## AuCs₂IF₈ (#71)
HSE06 results
computed band gap: 3.32 eV

## Zn₂SSe (#156), (0001) biaxial strain, ε∥ = -1.5%, ε⊥ = 0
PBE+D3(BJ) results
computed band gap: 1.61 eV

## NbInBa₄O₈ (#12), at 6 GPa
r²SCAN results
computed band gap: 2.72 eV

## SrLi₂NF (#63)
r²SCAN+rVV10 results
computed band gap: 1.26 eV

## NbV₃N₄ (#123)
r²SCAN results
computed band gap: 0.00 eV

## ScBN2 (R-3m)
HSEsol+SOC results
computed band gap: 1.08 eV

## spinel cadmium aluminum selenide
HSE06 results
computed band gap: 2.39 eV
expt.: CdAl2Se4 (I-4): band gap = 3.08 eV (13 K, optical energy gap)

## YKSiSe₄ (#12)
r²SCAN+rVV10 results
computed band gap: 2.14 eV